Computed values

Crystal	System	Theory	V/N [Å3/atom]	observed
zinc blende BN	+1% (111) biaxial strain	r²SCAN	6.0	unstrained BN (F-43m): volume = 5.91 Å³/atom (diffraction)